{"compound": "Cl2 H1 K1", "space_group": "#58", "method": "r2SCAN+rVV10", "pressure coefficient of the mean refractive index [10⁻³ per GPa]": 29.06, "max. AOFM for longitudinal acoustic waves [10⁻¹⁵ s³/kg]": 27.18, "Brillouin figure (n⁷p²/ρv)_max [10⁻⁹ m² s/kg]": 386.4}
{"compound": "Br2 F1 Hf1", "space_group": "#12", "method": "hybrid DFT (HSE06)", "calculated band gap [eV]": 1.62}
{"compound": "Ac1 Mn1 Si1", "space_group": "#109", "method": "DFT (r2SCAN)", "atomic volume [Å^3/atom]": 25.4}
{"compound": "Cr1 F6 Mg2", "space_group": "#10", "method": "r2SCAN+U", "mass per unit volume [g/cm3]": 3.03, "decomposition energy (negative if stable) [meV/atom]": 80}
{"compound": "Cd5SSe4", "space_group": "R3m", "method": "RPBE", "electron band mass [mₑ]": 0.08}
{"compound": "YAlO3", "space_group": "Imma", "method": "r2SCAN+rVV10", "atomic volume [Å^3/atom]": 10.0, "measured": "YAlO3 (P63/mmc): volume = 12.34 Å³/atom (diffraction)"}
{"compound": "Pb1 Zr3", "space_group": "#63", "method": "DFT-PBEsol", "resistivity of a square wire of width 8 nm at 300 K [micro-ohm cm]": 67.5}
{"compound": "K1 Mn1 S2", "space_group": "#119", "system": "kelvin: 600", "method": "PBEsol+DMFT at 600 K", "share of the density of states projected onto magnetic ions at the poorer edge of that gap [%]": 0.0}